First-principles data

We ran DFT-r2SCAN on SrMg4Ge3 (P4/mmm) and found that its K0 is 53 GPa.

Measurements on AgInO2 (R-3m) find an optical gap of 2.1 eV (from a Tauc plot, at an unstated temperature, by diffuse reflectance, on a powder). We ran QSGW on 3R-AgInO₂ (+2.4% uniaxial strain parallel to [1-100]) and found that its calculated VBM–CBM gap is 2.59 eV.

We ran r²SCAN+rVV10 on CsInSnCl6 (P312) and found that its volume per atom is 35.4 Å³/atom.

We ran HSE06 + spin-orbit coupling on free carriers (electrons) in BiTe₂ (C2/m) and found that its S (900 K, doping 1e+18 cm⁻³) is -8 uV/K, its S (900 K, doping 1e+19 cm⁻³) is -76 uV/K, its S (900 K, doping 1e+20 cm⁻³) is -171 uV/K and its S (900 K, doping 1e+21 cm⁻³) is -65 uV/K.

When La₂Ni₂S (R-3m) is calculated with DFT-PBEsol, the formation enthalpy is -1.02 eV per atom.

We ran DFT-r2SCAN on Ca₂Ag₂Sn (P4/mbm) and found that its Ca 3d partial density of states at the Fermi level per eV per Ca atom is 0.33, its Ag 4d partial density of states at the Fermi level per eV per Ag atom is 0.026, its Sn 5s partial density of states at the Fermi level per eV per Sn atom is 0.036 and its Sn 5p partial density of states at the Fermi level per eV per Sn atom is 0.53.

When Rb2BiPuTe4 (P2/m) is calculated with r²SCAN+rVV10, the energy above the ground-state hull is 2 meV/atom, the atomization energy per atom is 3.33 eV per atom, the ρ_calc is 6.12 g/cm^3 and the ΔEf with SOC is -1.040 eV per atom.

We ran DFT-r2SCAN on BaIrIn6 (P4/mmm) and found that its formation enthalpy is -0.41 eV per atom.

We ran DFT-r2SCAN on the (10-10) face of YRhSn (P-62m) (top layer Y, then Rh) and found that its surface energy is 1.40 J/m^2.

We ran DFT-r2SCAN on Ti₂Ni₂SnSb (I-42d) (temperature: 300 K) and found that its third-order anharmonic force in classically sampled thermal configurations as a percent of the harmonic force is 16, its four-phonon percentage of the total scattering rate of heat-carrying phonons is 4 and its off-diagonal contribution to lattice thermal conductivity in percent is 3.

We ran DFT-r2SCAN on the (1 1 0) face of In₂AlI₅ (C2/m) and found that its VBM depth below vacuum is 6.04 eV.

We ran DFT-HSE06 on the (1 0 -1) face of Fe₂O₂(TeO₃) (P2₁/c) (top layer O, then O and Fe, from the bulk band edges) and found that its surface electron affinity is 4.07 eV.

When Sr₃Re₂O₉ (R-3m) is calculated with DFT-r2SCAN, the maximum ρλ over the transport axes is 182 ×10⁻¹⁶ Ω m².

We ran DFT-r2SCAN on CaY₂Au₄In (R-3m) (remark: metallic, and in good metals electrons carry most of the heat) and found that its Pugh's ratio B/G is 3.20, its P-wave velocity VP is 3.38 km/s, its shear wave velocity is 1.59 km/s, its average acoustic velocity is 1.79 km/s, its Debye characteristic temperature is 190 K and its glass limit of κ_lat is 0.46 W m⁻¹ K⁻¹.

We ran r²SCAN+U on SrMo₂(PO₄)₃ (P-1) and found that its ΔE to next VB (same spin) is 0.00 eV.

When MoNS (R-3m) is calculated with DD-r²SCANH with spin-orbit coupling, the offset of the lowest direct gap above the band gap computed with DD-r²SCANH is 0.06 eV.

When PrVO4 (I41/amd) is calculated with Boltzmann equation in the hybrid HSE06, the proportion of lattice thermal conductivity due to interband phonon tunnelling at room temperature (Boltzmann transport, HSE06) is 3.34 %, the highest-to-lowest directional ratio of lattice thermal conductivity κl at room temperature obtained by solving the BTE with HSE06 is 1.33, the HSE06-BTE phonon thermal conductivity at room temperature, minimised over all directions is 7.88 W m⁻¹ K⁻¹, the mean relative phonon linewidth at room temperature (HSE06) is 1.8 % and the average lattice thermal conductivity at room temperature (HSE06) is 8.76 W m⁻¹ K⁻¹.

We ran r²SCAN+U on Co2Mn3Fe(PO4)6 (P1) and found that its electron occupation of the 3d subshell per cobalt atom is 7.1, its normalized first moment of the occupied Co 3d projected density of states about the VBM is -3.16 eV, its electron occupation of the 3d subshell per manganese atom is 4.8, its normalized first moment of the occupied Mn 3d projected density of states about the VBM is -4.74 eV, its electron occupation of the 3d subshell per iron atom is 5.6 and its normalized first moment of the occupied Fe 3d projected density of states about the VBM is -6.42 eV.

When a Fm-3m NbC(100)/F-43m BAs(100) junction is calculated with r²SCAN+rVV10 (remark: this method failed a lab check: work of separation), the ideal work of separation (W_sep) is 1.71 J/m^2.

When ordered Cd₀.₂₅Zn₀.₇₅Se (P-43m) is calculated with r²SCAN + spin-orbit coupling, the intrinsic conductivity normalised by the relaxation time τ at 900 K is 0.00066 ×10¹⁸ per Ω m s.

When Pb-site Al in Rb₂PbO₃ (Pnma) is calculated with DFT-HSE06, the (+/0) donor level above the valence band is 1.65 eV, the donor ionization energy (+/0) is 1.09 eV, the acceptor ionization energy (0/−) is 1.99 eV and the (0/−) acceptor level below the conduction band is 0.75 eV.

When TmCuGe (P6₃mc) (-1.2% uniaxial strain parallel to [11-20]) is calculated with DFT-HSE06, the N(E) within ~0.2 eV of EF is 0.167 states/eV per atom, the spin polarization ratio near the Fermi energy is 19.00 % and the largest local magnetic moment (spin contribution) is 2.006 Bohr magnetons.

We ran r²SCAN+rVV10 on CaLaMg (P4/nmm) and found that its formation enthalpy is -0.05 eV per atom.

We ran DFT-r2SCAN on Ca4Ni3Cu (Pmm2) and found that its elastic stiffness constant C44 is 27.5 GPa, its elastic stiffness constant C55 is 26.4 GPa and its elastic stiffness constant C66 is 24.7 GPa.